Calculated properties

Crystal  Symmetry  System  Method  Volume [Å^3/atom]  experiment
Cl4GaHg  C2/m  -  rev-vdW-DF2  30  -
LiNiRuGe  Pnma  -  PBEsol  12  -
cubic CdF2  -  -0.8% biaxial strain in the (001) plane  PBEsol  13  unstrained CdF2 (Fm-3m): volume 13.03 Å³/atom (diffraction)
CGeSi4Sn2  Cm  -  PBEsol  21  -